First-principles data

compound; symmetry; system; functional; Sommerfeld coefficient [mJ/(mol K²)]; lab value
Ga4 Mn1; #229; 8 GPa; PBEsol+DMFT; 16.165; Ga4 Mn1 (Im-3m): Sommerfeld coefficient = 9.15 mJ/(mol K²) (at low temperatures, by relaxation calorimetry, on several crystals glued together)